DFT results

Q: What does r²SCAN give for La2CuAgSi2 (P-6m2, no. 187)?
A: The imaginary part of the dielectric constant due to interband transitions at 0.5 eV is 5.7, the imaginary part of the dielectric constant due to interband transitions at 0.75 eV is 17, the imaginary part of the dielectric constant due to interband transitions at 1 eV is 29, the imaginary part of the dielectric constant due to interband transitions at 1.25 eV is 35, the imaginary part of the dielectric constant due to interband transitions at 1.5 eV is 21 and the imaginary part of the dielectric constant due to interband transitions at 2 eV is 14.

Task: estimate the r²SCAN result for CsGa(SeO4)2 (C2/m).
Answer: convex hull distance ΔE_hull 0.0 meV atom⁻¹, cohesive energy Ec 3.85 eV/atom and density 4.15 g/cc

Task: estimate the r2SCAN+rVV10 result for Bi2B9S9 (P-1, no. 2) (no spin).
Answer: bulk modulus B 42 GPa

Task: estimate the HISS result for the (110) face of Hf5Rh4Cu (P4/mmm, no. 123) (6.9 Å film).
Answer: calculated band gap Eg 0.0 eV

Task: estimate the r²SCAN result for Cu3VO4 (I-42m).
Answer: mean atomic volume 11 Å³ per atom

Task: estimate the r²SCAN result for W3TeS5 (R3m).
Answer: mean atomic volume 20 Å³ per atom

Q: What does PBEsol give for Fe4Pt (I4/m)?
A: The electron-phonon mass enhancement parameter λ of minority-spin carriers is 0.42 and the transport e-ph coupling strength of minority-spin electrons is 0.42.

Q: What does r2SCAN+rVV10 give for Cu (100) [Fm-3m] on top of BaTiO3 (100) [P4mm]?
A: The shortest distance across the interface is 2.03 angstrom and the dipole potential step across the interface is 0.324 eV.

Q: What does r²SCAN give for LaCu2GaSi (P4/nmm)?
A: The root mean square electron velocity on the Fermi surface is 0.65 ×10⁶ m/s, the ω_log is 15 meV, the ħω̄_2 is 20 meV, the λ⟨ω²⟩ is 160 meV², the phonon energy at which the cumulative electron-phonon coupling λ(ω) reaches half its total is 14 meV and the highest phonon energy ħω_max is 39 meV.

Q: What does r²SCAN give for Pd5In3 on Ge(001)?
A: The interface energy is 0.62 J/m^2.

Q: What does r2SCAN+rVV10 with HSE06 band edges give for H at an interstitial site in Te2SO7 (Pmn21, no. 31) (in the growth that favours it most)?
A: The defect formation energy at the valence band maximum (q = +1) is -1.86 eV, the defect formation energy at the valence band maximum (q = 0) is 1.61 eV and the defect formation energy at the valence band maximum (q = -1) is 4.84 eV.

Q: What does r2SCAN+U give for VP2O7 (P21)?
A: The average on-site force constant of V is 410 N/m, the average on-site force constant of P is 971 N/m and the average on-site force constant of O is 369 N/m.

Q: What does r²SCAN give for ordered SnSe0.5S1.5 (R-3m, no. 166) (+2.4% biaxial strain in the (0001) plane)?
A: The lowest q = 0 optical phonon frequency ν_opt (minus sign if imaginary) is 59.31 1/cm.

Q: What does r²SCAN give for LaGdN2 (R-3m, no. 166)?
A: The mean Gd spin magnetic moment including the spin polarization it induces is 7 Bohr magnetons.

Q: What does r²SCAN give for MgTiCu4In2 (P4/mmm, no. 123)?
A: The principal component of the electric field gradient at the magnesium site is 0.20 ×10²¹ V/m², the asymmetry parameter of the electric field gradient at Mg is 0.00, the Mg quadrupolar coupling constant CQ (absolute value) is 0.944 MHz, the highest nuclear quadrupole resonance frequency of magnesium is 0.283 MHz, the principal component of the electric field gradient at the titanium site is -1.05 ×10²¹ V/m² and the asymmetry parameter of the electric field gradient at Ti is 0.00.

Task: estimate the r²SCAN result for TiMnSn (P63/mmc, no. 194).
Answer: small-sphere absorption in water over the 400–700 nm range 15 μm²/μm³ and small-sphere absorption in water over the 700–1350 nm range 5.7 μm²/μm³

In the lab, TbB4 (P4/mbm) shows a volume of 10.22 Å³/atom (diffraction).
Task: estimate the revPBE+D3 result for terbium tetraboride (P4/mbm, no. 127).
Answer: mean atomic volume 10 Å³ per atom

Q: What does r²SCAN give for Ac2CuOsO8 (P-1, no. 2)?
A: The total magnetic moment per atom is 0.0 Bohr magnetons per atom.

Task: estimate the r²SCAN result for Zr2Se2S (C2/m, no. 12).
Answer: colour parameter L* 55, CIELAB red-green coordinate a* 9, CIELAB b* 0.00 and chroma C* 9

Q: What does r²SCAN give for Y8Cu7MgO20 (P1, no. 1)?
A: The total magnetic moment per atom is 0.0 Bohr magnetons per atom.

Task: estimate the HSE06 result for La2PdO2 (I4/mmm, no. 139).
Answer: calculated band gap Eg 0.3 eV

Q: What does r²SCAN give for Ti5B2Bi (I4/mcm)?
A: The principal component of the electric field gradient at the boron site is 0.41 ×10²¹ V/m², the asymmetry parameter of the electric field gradient at B is 0.07, the B quadrupolar coupling constant CQ (absolute value) is 0.405 MHz, the highest nuclear quadrupole resonance frequency of boron is 0.203 MHz, the principal component of the electric field gradient at the bismuth site is 22.2 ×10²¹ V/m² and the asymmetry parameter of the electric field gradient at Bi is 0.00.

Q: What does HSE06+D3(BJ) give for TiSnSe2S2 (Cm, no. 8) (1 + 1 superlattice)?
A: The calculated band gap Eg is 0.0 eV.

Task: estimate the r²SCAN result for a substitutional H impurity at the O site in amorphous Al3NO3 (mean over sites, Fermi level at the valence band's top, against H2 molecules and O2 molecules) (remark: the same calculation in HSE06 failed its lab check in oxides; a learned potential made the glass).
Answer: formation energy of the +1 charge state 3.33 eV, formation energy of the 0 charge state 6.59 eV and formation energy of the -1 charge state 9.28 eV

Task: estimate the r²SCAN result for Au4GaSn2Sb (P2/m, no. 10).
Answer: unscreened Drude ħω_p 8.63 eV, lowest of the three principal unscreened plasma energies 8.13 eV, lowest plasmon excitation energy 10.32 eV, plasmonic quality factor −ε1/ε2 at 633 nm 1.0, solar absorptance αs (opaque) 16 % and light transmittance τv of a 10 nm layer 15 %

Q: What does r2SCAN with HSE06 band edges give for a vanadium-site vacancy in brannerite-type zinc metavanadate (remark: further charges may be stable)?
A: The free-to-bound emission linewidth at 300 K (hole capture in charge state -5) is 0.40 eV.

Q: What does HISS give for CsLiGeF6 (P312, no. 149)?
A: The calculated band gap Eg is 9.7 eV.

Q: What does PBEsol give for ordered In0.75Al0.25P (R3m, no. 160) (remark: doubtful)?
A: The low-frequency dielectric constant is 13.

Q: What does r²SCAN give for ZrOsP (P-62m, no. 189)?
A: The avg. Bader charge (Zr) is 1.68 e, the avg. Bader charge (Os) is -0.66 e and the avg. Bader charge (P) is -1.02 e.

Task: estimate the r2SCAN+rVV10 result for PdGeSeS2 (C2/m, no. 12) (at 600 K).
Answer: median group velocity vg of the heat carriers in the direction of maximum thermal conductivity 2.4 km/s and median τ of heat-carrying phonons along the κ_max direction 7.8 ps

Q: What does r²SCAN give for ordered RuGe0.2Si0.8 (P4/mmm, no. 123)?
A: The principal component of the electric field gradient at the germanium site is 0.33 ×10²¹ V/m², the asymmetry parameter of the electric field gradient at Ge is 0.00, the Ge quadrupolar coupling constant CQ (absolute value) is 1.59 MHz and the highest nuclear quadrupole resonance frequency of germanium is 0.264 MHz.

Q: What does HSE06 give for a substitutional B impurity at the Si site paired with a substitutional Sb impurity at the Si site in zinc-blende Si0.5Ge0.5 (an ordered alloy) (remark: B_Si(-1) can rearrange into a lower defect)?
A: The Eb (positive = bound) for p-type limit, EF = Ev is 0.36 eV, the Eb (positive = bound) for EF = Ev + Eg/2 is 0.36 eV, the Eb (positive = bound) for n-type limit, EF = Ec is 0.36 eV and the Eb (positive = bound) for neutral defects is 1.46 eV.